Simulation summary

compound & symmetry & case & method & remark & result & expt. \\
\hline
Hf3B2 & P4/mbm & - & r²SCAN & - & computed band-gap energy 0.0 eV & - \\
hexagonal AlCdCe₃S₇ & P6₃ & at a temperature of 600 K & r²SCAN & - & lattice thermal conductivity 0.79 W/mK; isotopically pure κ_ph 0.80 W/mK; lattice thermal conductivity at a grain size of 100 nm 0.70 W/mK; lattice contribution to the thermal diffusivity 0.45 mm²/s; isochoric heat capacity per unit volume 1.76 MJ/(m³ K); heat-capacity-weighted anharmonic linewidth (% of frequency) 7.0 & - \\
YAg(CO3)2 & C2/c & - & r²SCAN & - & silver phonon band centre 82 cm-1; yttrium phonon band centre 184 cm-1; carbon phonon band centre 1006 cm-1; oxygen phonon band centre 501 cm-1 & - \\
LaHfIr & P4/nmm & - & r²SCAN & - & computed band-gap energy 0.0 eV & - \\
Ca5Al4 & C2/m & Cd substituting for Al (next to 1 Al), 1 in 16 & r²SCAN & - & lattice constant a 11.08 Å; b-axis length 4.853 Å; lattice parameter c 10.81 Å; mean dopant–nearest-neighbour distance 2.705 Å; relative change in volume per atom 0.352 % & - \\
orthorhombic copper germanium sulfide (Cu₂GeS₃) & Imm2 & [001] axis strained by +2.4%, remaining dimensions unchanged & optB88-vdW & - & density of electronic states g(E) within roughly 0.2 eV on either side of the Fermi level 0.092 states/eV per atom & - \\
Rb2NaTiBr6 & C2/m & - & r2SCAN+U+rVV10 & - & cell volume per atom 31 A^3/atom & - \\
monoclinic Br₃Fr₂I₂Na₃ & C2/m & - & PBEsol & - & conduction-band effective mass 0.30 m_0 & - \\
Ba2PdS3 & Immm & - & r2SCAN+rVV10 & - & Fermi-level DOS projected onto Ba 5d orbitals (per eV per Ba atom) 0.055; Fermi-level DOS projected onto Pd 4d orbitals (per eV per Pd atom) 0.59; Fermi-level DOS projected onto S 3p orbitals (per eV per S atom) 0.36 & - \\
hexagonal LaNiPt & P6̄m2 & - & r²SCAN & - & lanthanum 5d occupation number per atom 2.1; centroid of the occupied La 5d PDOS (E_F = 0) -2.96 eV; lanthanum 4f occupation number per atom 0.2; centroid of the occupied La 4f PDOS (E_F = 0) -2.37 eV; nickel 3d occupation number per atom 8.8; centroid of the occupied Ni 3d PDOS (E_F = 0) -1.88 eV & - \\
orthorhombic BiSbSe₃ & Pmn2₁ & - & SevenNet-0+D3(BJ) (machine-learned potential) & - & lowest optical phonon frequency at Γ (imaginary shown as negative) 17.61 cm-1 & - \\
Sc2TaCo5B2 & P4/mbm & - & r²SCAN & - & electric field gradient V_zz at Sc 1.98 ×10²¹ V/m²; asymmetry parameter of the electric field gradient at Sc 0.49; magnitude of e²qQ/h at the Sc site 10.5 MHz; maximum scandium nuclear quadrupole resonance (NQR) frequency 2.20 MHz; electric field gradient V_zz at Ta -15.5 ×10²¹ V/m²; asymmetry parameter of the electric field gradient at Ta 0.13 & - \\
ZnCo3F8 & C222 & at 300 K & r2SCAN+U & - & lattice thermal conductivity 4.3 W/mK; isotopically pure κ_ph 4.3 W/mK; lattice thermal conductivity at a grain size of 100 nm 3.3 W/mK; lattice contribution to the thermal diffusivity 1.6 mm²/s; isochoric heat capacity per unit volume 2.72 MJ/(m³ K); heat-capacity-weighted anharmonic linewidth (% of frequency) 3.4 & - \\
monoclinic CaBr₂·2H₂O & C2/m & - & r2SCAN+rVV10 & - & hole effective mass at 13 degrees from the crystallographic a direction 0.55 m_0; effective hole mass along a direction tilted 13° from the normal to the a–b plane 2.8 m_0 & - \\
monoclinic Ba₂Cd₂Cu₂S₅ & C2/m & at a temperature of 300 K & r²SCAN & - & lattice contribution to the thermal conductivity along a within one grain of size 100 nm 0.84 W/mK; lattice thermal conductivity κ_L of an individual 100 nm crystallite along the b axis 2.2 W/mK; single-grain lattice thermal conductivity κ_l (c axis, 100 nm grain) 0.76 W/mK & - \\
NiIr5 & Cm & - & r²SCAN & metallic, and in good metals electrons carry most of the heat & Pugh's ratio B/G 2.39; longitudinal sound velocity 5.05 km/s; v_t 2.62 km/s; mean sound velocity v_m 2.93 km/s; θ_D 364 K; lower limit of lattice thermal conductivity 1.0 W/mK & - \\
Sr4Ca6PdIr3 & P1 & - & PBEsol & - & enthalpy of formation -0.3 eV/atom & - \\
tetragonal Ta₂W₃ & P4/mmm & - & r²SCAN & - & density of states at the Fermi level with spin-orbit coupling 0.54 per eV per atom; cohesive energy with SOC 7.67 eV/atom & - \\
calcium carbonate-IIIb & - & - & r²SCAN & - & high-frequency relative permittivity 2.73; lattice contribution to the permittivity ε_latt 5.33; optical refractive index 1.65; optical birefringence 0.182; reflectance R (hν < E_g) 0.060; α_e 5.09 Å³ per formula unit & CaCO3 (R-3c): electronic permittivity 2.17 (along c, infrared reflectance), size of the birefringence 0.172 (chalk pigment); CaCO3 (calcite): refractive index 1.658 (at 589 nm, one index of a birefringent crystal) \\
rhombohedral CsH₃Mg & R3̄m & hole self-trapping & r²SCAN & - & energy gain upon self-trapping 0.42 eV; trap level above the valence band edge 2.68 eV; lattice distortion energy 2.26 eV & - \\
monoclinic ordered Sc₀.₂₅Ga₀.₇₅N & Cm & - & r²SCAN & signs depend on the cell's orientation & electronic EO coefficient r23^el -1.02 pm/V; electronic EO coefficient r42^el -1.00 pm/V; electronic EO coefficient r13^el 1.07 pm/V; electronic EO coefficient r51^el 1.06 pm/V; electronic EO coefficient r53^el -0.24 pm/V; electronic EO coefficient r31^el -0.26 pm/V & - \\
cubic ordered Ga₀.₇₅Al₀.₂₅N & P4̄3m & neutral missing Ga atom (v(Ga)), at the Ga-rich extreme & r²SCAN & - & E_form 7.4 eV & - \\
monoclinic BiIn₈Sn₂ & C2/m & - & r²SCAN & - & enthalpy of formation 0.1 eV/atom & - \\
tetragonal ordered MgTe₀.₅S₀.₅(1 0 1) & I4̄2d & terminated by a half layer of Mg over Te & r2SCAN+rVV10 & - & outward relaxation of surface Mg atoms relative to the slab center -0.67 Å & - \\